Calculated properties

Ta₂Si (I4/mcm, no. 140), +3% biaxial strain in the (110) plane
functional: PBEsol
cell volume per atom: 16.4 Å³ per atom

TiV4B4P3 (P3m1)
functional: r²SCAN+rVV10
cell volume per atom: 10.5 Å³ per atom

Ca3Hg4Te (R-3m)
functional: r²SCAN
cell volume per atom: 27.7 Å³ per atom

Li₇Ca₂CuN₄ (Imm2, no. 44)
functional: r²SCAN
cell volume per atom: 12.7 Å³ per atom

TlLaSnTe3 (Imm2)
functional: r²SCAN+rVV10
cell volume per atom: 35.2 Å³ per atom

K₃Nb₂AsSe₁₁ (Cc, no. 9)
functional: r²SCAN+rVV10
cell volume per atom: 27.6 Å³ per atom
measured: volume 27.76 Å³/atom (diffraction)

stishovite (SiO₂) (P4₂/mnm, no. 136), at 7.5 GPa
functional: rigid-ion Morse (force field)
cell volume per atom: 8.2 Å³ per atom
measured: SiO2 (P42/mnm) at ambient pressure: volume 7.79 Å³/atom (diffraction)

CdMnSe₂ (P3m1, no. 156)
functional: r²SCAN
cell volume per atom: 27.0 Å³ per atom

CsTl₂Bi (Fm3̄m, no. 225)
functional: PBE
cell volume per atom: 37.9 Å³ per atom

YTiSi (P4/nmm, no. 129)
functional: r²SCAN
cell volume per atom: 20.7 Å³ per atom

antiperovskite Co₃PdN
functional: r²SCAN
cell volume per atom: 10.9 Å³ per atom

Y₂LuB₆ (R3̄m, no. 166)
functional: PBE
cell volume per atom: 11.8 Å³ per atom

2H-LiNbS2 (P63/mmc)
functional: PET-MAD-S 1.6 (machine-learned potential)
cell volume per atom: 15.9 Å³ per atom
measured: volume 15.49 Å³/atom (diffraction)

Na4SnS4 (P-421c)
functional: PBE
cell volume per atom: 24.6 Å³ per atom

Al₂SbP (P4̄m2, no. 115)
functional: PET-MAD-S 1.6+D3(BJ) (machine-learned potential)
cell volume per atom: 24.3 Å³ per atom

NbAs (I4₁md, no. 109)
functional: PBE
cell volume per atom: 17.7 Å³ per atom
measured: volume 17.39 Å³/atom (diffraction)